r2SCAN+U gives MnScTiO5 (Cmc21) a net magnetic moment of 0.00 μB/atom.
G0W0@r2SCAN predicts that GaAs has a calculated band gap by G0W0 of 1.55 eV. Experiment gives it a band gap of 1.43 eV (zincblende).
HSE06 predicts that a random alloy of GaSb0.978N0.022 (F-43m) has a calculated band gap of 0.50 eV.
r²SCAN gives CuMg4 (I4/m, No. 87) a shear modulus of 23.5 GPa, a Young's modulus of 60.5 GPa, a Poisson ratio of 0.29, a density of 2.75 g/cm³, a hydrostatic bulk modulus of 47.0 GPa and a universal anisotropy index of 4.5.
r²SCAN gives Ni2Pt6Au (C2/m) a states at the Fermi level per eV per atom of its element (Ni 3d) of 0.37, a states at the Fermi level per eV per atom of its element (Pt 5d) of 0.68 and a states at the Fermi level per eV per atom of its element (Au 5d) of 0.21.
DD-RSH-CAM gives substitutional Ge on the In site (Ge(In)) in GaInZnO4 (R3m, No. 160) a transition level above valence band (+1/0) of 4.44 eV and a transition level below conduction band (+1/0) of 0.03 eV.
HSE06 with spin–orbit coupling predicts that the Ga0.625Al0.375Sb/MgS0.1875Se0.3125Te0.5 heterojunction, coherently strained to (110)-oriented Ga0.625Al0.375Sb (remark: this method failed a lab check: barrier for electrons) has an electron barrier from the first layer into the second of 0.061 eV.
RPA@r2SCAN gives AlSBr (C2/m, No. 12) a formation energy of -1.44 eV/atom.
r²SCAN predicts that Dy on top of SiGe(100) has an interface energy of -2.26 J/m².
perturbation theory (r2SCAN) predicts that Ag2ZnGeTe4 (Pc) has an electronic permittivity, as AMSET was given it of 10.5.
HSE06 predicts that Nb2Ti5 (C2/c, No. 15) has a density of states within about 0.4 eV of the Fermi level of 0.816 states/eV per atom.
r2SCAN with spin–orbit coupling gives electron transport in Nb2TiO7 (Cm, No. 8) a Seebeck coefficient at 300 K (doping 1e+18 per cm³) of -542 μV/K, a Seebeck coefficient at 300 K (doping 1e+19 per cm³) of -345 μV/K, a Seebeck coefficient at 300 K (doping 1e+20 per cm³) of -160 μV/K and a Seebeck coefficient at 300 K (doping 1e+21 per cm³) of -12 μV/K.
r2SCAN+SOC gives Rh2PtCu3 (Amm2) (+4.5% shear strain between [100] and [010]) a calculated band gap of 0.00 eV.
r²SCAN gives B2AsP (I-42d, No. 122) a bulk modulus of 155 GPa.
LDA predicts that In2AlPSb2 (I-4m2) has a volume of 29.1 Å³/atom.
HSE06 predicts that the vacancy-H pair (v(N)–H(i)) in AlN has a binding energy (positive if they attract) (Fermi level at the conduction band's bottom) of 0.23 eV and a binding energy (positive if they attract) (between neutral defects) of 3.30 eV.
r²SCAN predicts that elpasolite BiNaRb2F6 has an elastic constant (C11) of 79.4 GPa, an elastic constant (C12) of 18.9 GPa and an elastic constant (C44) of 14.2 GPa.
r²SCAN predicts that AlInCu2Pt2Ti2 (P-4m2, No. 115) has a formation energy of -0.66 eV/atom.
PBEsol gives In4NAs3 (P3m1, No. 156) an elastic Debye temperature of 229.9 K.
r²SCAN gives Fe2Tm2Br (P63/mmc, No. 194) a shear modulus of 32 GPa and a Young's modulus of 83 GPa.
r2SCAN+rVV10 predicts that Nb3Ru5Ir4 (Pmmm) has a volume of 14.5 Å³/atom.
r²SCAN predicts that Ba2Ni2Sn2N (C2/m) has an absorption of a small sphere in water (400 to 700 nm) of 24 μm²/μm³ and an absorption of a small sphere in water (700 to 1350 nm) of 7.4 μm²/μm³.
PET-OMAD-S (machine-learned potential) predicts that TiBaS3 (C2/m, No. 12) (remark: without LO-TO splitting) has a highest zone-center phonon frequency of 406 cm-1. When TiBaS3 (hexagonal room-temperature phase, P63cm) is measured, the highest zone-centre phonon is 385 cm⁻¹ (300 K, polarized Raman).
HSE06 predicts that In2Ga2N3Sb (R3m) (at 16 GPa) (remark: doubtful) has a density of states within about 0.2 eV of the Fermi level of 0.079 states/eV per atom.
r2SCAN+U gives AcWO4 (C2/c) a nearest neighbours (W–O) of 1.87 Å and a nearest neighbours (Ac–O) of 2.52 Å.
HSE06 with spin–orbit coupling predicts that hole-type charge carriers in SrSiF6 (R-3m, No. 166) has a highest power factor over relaxation time (300 K) of 8.3 ×10¹⁰ W/(m K² s), a highest power factor over relaxation time (600 K) of 20 ×10¹⁰ W/(m K² s) and a highest power factor over relaxation time (900 K) of 28 ×10¹⁰ W/(m K² s).
r2SCAN with HSE06 band edges gives substitutional Cl on the O site (Cl(O)) in InScO3 (R-3, No. 148) a unpaired electrons (charge +1) of 0.00 and a unpaired electrons (charge 0) of 1.
r²SCAN gives RhNi3Ca2Ge4 (P-4m2, No. 115) a field gradient Vzz (Ca) of 0.68 ×10²¹ V/m², a field gradient's asymmetry (Ca) of 0.23, a quadrupole coupling size (Ca) of 0.671 MHz, a highest NQR line (Ca) of 0.143 MHz, a field gradient Vzz (Rh) of -0.91 ×10²¹ V/m² and a field gradient's asymmetry (Rh) of 0.00.
r2SCAN+rVV10 with HSE06 band edges gives the ScF3(110)/Ge(110) heterojunction a valence offset (film less substrate) of -6.65 eV and a conduction offset (film less substrate) of 1.47 eV.
rev-vdW-DF2 gives SbF3 (Ama2, No. 40) (remark: doubtful: two programs disagree under rev-vdW-DF2) a volume of 15.6 Å³/atom. Experiment gives it a volume of 16.76 Å³/atom (diffraction).
r²SCAN predicts that IrAlInO6 (P-31c, No. 163) has a distance to the next valence band of its spin of 0.00 eV.
r²SCAN gives Al8IrLa2 (P4/mmm, No. 123) a plasma frequency of 4.60 eV, a rms Fermi velocity of 7.45 ×10⁵ m/s, a resistivity times mean free path of 18.1 ×10⁻¹⁶ Ω m², a lowest plasma frequency of 3.09 eV, a highest plasma frequency of 5.19 eV and a resistivity times mean free path along best axis of 14.6 ×10⁻¹⁶ Ω m².